DFT results

[r²SCAN+rVV10] ordered MnTe1.5Se0.5 in Pm, monoclinic: NN Mn–Se separation = 2.50 Å, NN Mn–Te separation = 2.70 Å
[r2SCAN meta-GGA] ordered SrGa0.5Al0.5 in P21/m, monoclinic: 46 component of the elastic stiffness tensor in Voigt notation = 4.4 GPa
[r²SCAN+rVV10] Na3LaPa2Te6 in C2/m, monoclinic: DOS at EF with SOC = 0.64 per eV per atom
[r²SCAN+rVV10] Ti3O5(OH)2 in C2/m, monoclinic: atomic volume = 11.4 Å^3/atom [lab value: volume = 11.31 Å³/atom (300 K, diffraction)]
[r²SCAN+U shifted to the HSE06 gap] Ba3Ce2O5Cl2 in I4/mmm, tetragonal: calculated onset energy in excess of the band gap Eg = 0.99 eV, direct absorption edge (α = 10 μm⁻¹) = 6.07 eV, α_direct at λ = 589 nm = 0.12 per μm, limiting efficiency of a 0.5-micrometre-thick solar cell based on the direct absorption spectrum = 8.6 %
[r2SCAN meta-GGA] LiCdScF6 in P-31c, trigonal: NN Li–F separation = 2.02 Å, NN Sc–F separation = 2.02 Å, NN Cd–F separation = 2.24 Å
[HSE06+D3] BI3 in P63/m, hexagonal, pressurized to 2 GPa: calculated electronic band gap = 3.39 eV
[r2SCAN meta-GGA] Ga2Al3O8 (1 1 0) in C2/m, monoclinic, O-terminated, with O and Ga beneath: work function = 6.76 eV
[r²SCAN+rVV10] Ag2HgGeTe4 in I-4: lowest antisite pair formation energy = 0.14 eV
[r2SCAN meta-GGA] ScMoGe in P4/nmm, tetragonal: unscreened plasma frequency = 4.16 eV, RMS Fermi velocity = 3.98 ×10⁵ m/s, ρλ = 14.0 ×10⁻¹⁶ Ω m², ħω_p,min = 3.32 eV, largest principal plasma frequency = 4.52 eV, product of bulk resistivity and mean free path (ρ0λ) along the optimal axis = 12.4 ×10⁻¹⁶ Ω m²
[r2SCAN meta-GGA] ScAgAuZn in F-43m, cubic: 11 component of the elastic stiffness tensor in Voigt notation = 125 GPa, 12 component of the elastic stiffness tensor in Voigt notation = 104 GPa, 44 component of the elastic stiffness tensor in Voigt notation = 40.8 GPa
[HSE06 hybrid DFT] SrHgGeSe4 (1 0 0) in Ama2, orthorhombic, terminated by a half layer of Sr, with Se beneath, from the bulk band edges: E_vac − E_VBM = 4.88 eV
[DFT (PBEsol)] In3Al2N2P3 (11-20) in R3m, rhombohedral, 7.6 Å thin film: surface energy γ = 0.79 J/m²
[HSE06 hybrid DFT] Fe8Co2Si (1 0 0) in C2/m, monoclinic, 13.7 Å thin film: N(E) within ~0.2 eV of EF = 0.256 states/eV per atom, spin polarization near the Fermi level = -9.55 %, largest local magnetic moment (spin contribution) = 3.234 μB
[r2SCAN meta-GGA] SrInF5 in C2/c, monoclinic: frequency of the strongest IR mode = 521 cm⁻¹, absolute infrared intensity of the most intense band = 401 km/mol, total IR intensity = 1537 km/mol, ωLO,max = 599 cm⁻¹
[r²SCAN with HSE06 band edges] SrCa3Hf4O12 in Pm, Sr vacancy, in the growth that favours it most (remark: further charges may be stable): E_form at the VBM (q = +4) = 1.65 eV, E_form at the VBM (q = +3) = 1.24 eV, E_form at the VBM (q = +2) = 1.87 eV, E_form at the VBM (q = +1) = 2.96 eV, E_form at the VBM (q = 0) = 4.25 eV, E_form at the VBM (q = -1) = 4.73 eV
[r²SCAN+U] La2ZnVO6 in P21/c: linear pressure coefficient of Eg = -8.8 meV/GPa, calculated derivative of the band gap with respect to ln V = 1.41 eV, calculated change in the smallest direct energy gap per unit volumetric strain = 1.46 eV, d ln M/d ln V = 0.43, bulk modulus B = 161 GPa
[r2SCAN meta-GGA] Mn2FeCuN in P4/mmm, tetragonal (remark: the magnetic order is undecided): maximum local magnetic moment = 3.15 μB, μ_0M_s = 1.93 T, magnitude of the spin polarisation P at the Fermi energy = 43 %, energy by which FM order is favored over the best competing order = 4 meV per magnetic atom
[r²SCAN+rVV10 with HSE06 band edges] Pnma TiSi(110) on P3121 GeO2(10-11) (remark: this method failed a lab check: a barrier's change between two metals on one substrate): n-type barrier height = 0.38 eV, p-type barrier height = 5.05 eV
[r2SCAN meta-GGA] ordered Zr0.5Ti0.5O2 in P2/c, monoclinic (remark: without LO-TO splitting): highest Γ-point phonon frequency = 781 cm⁻¹ [lab value: Zr0.5Ti0.5O2 (alloy, Pbcn): highest zone-centre phonon = 799 cm⁻¹ (Raman spectroscopy)]
[r²SCAN+rVV10] (CO2)(Cl2) in C2/m, monoclinic: effective mass of holes at 8° to the a-axis = 2.0 m₀, effective mass of holes at 8° to the ab-plane normal = 5.5 m₀
[r²SCAN+SOC] Mg5Pd (1 1 0) in P4/mmm, tetragonal, 9.1 Å thin film (remark: doubtful): N(E) within ~0.2 eV of EF = 0.347 states/eV per atom
[r2SCAN meta-GGA] Hf2ZrPdCu2Al3 in Amm2, orthorhombic (remark: metallic, and in good metals electrons carry most of the heat): Pugh's ductility index (B/G) = 1.81, P-wave velocity VP = 5.43 km s⁻¹, transverse elastic wave velocity vt = 3.06 km s⁻¹, Debye sound velocity vD = 3.41 km s⁻¹, Debye temperature θD = 397 K, κ_min = 0.99 W m⁻¹ K⁻¹
[DFT (PBEsol)] Sr3V2O8 in C2, monoclinic: formation energy from the elements = -2.89 eV per atom
[r²SCAN+rVV10] BaSb2S4 in Cmcm, orthorhombic: bulk elastic modulus = 61 GPa
[r2SCAN meta-GGA] CaMgAl in Imma, orthorhombic: interband ε2 at 3 eV = 9.0, interband ε2 at 5 eV = 3.5
[r2SCAN meta-GGA] Mg3In4Ga in I4/mmm, tetragonal: 11 component of the elastic stiffness tensor in Voigt notation = 59.9 GPa, 12 component of the elastic stiffness tensor in Voigt notation = 42.9 GPa, 13 component of the elastic stiffness tensor in Voigt notation = 35.7 GPa, 33 component of the elastic stiffness tensor in Voigt notation = 74.8 GPa, 44 component of the elastic stiffness tensor in Voigt notation = 11.3 GPa, 66 component of the elastic stiffness tensor in Voigt notation = 15.8 GPa
[r2SCAN meta-GGA] Na3In3OsO8 in R-3m, rhombohedral: μ_0M_s = 0.12 T
[r²SCAN+U] GdWO4Cl in C2/m, monoclinic: formation energy from the elements = -2.75 eV per atom
[r2SCAN meta-GGA] ThCo5 (30-31) in P6/mmm, hexagonal: work function = 3.73 eV
[r2SCAN meta-GGA] NaAl(CO3)(OH)2 in Imma: powder d_eff = 0.00 pm/V, maximum SHG coefficient d for parallel pump and harmonic polarizations = 0.00 pm/V
[r2SCAN meta-GGA] Cu3CrTe3S in R3m, rhombohedral: density of states at the Fermi level = 0.27 per eV per atom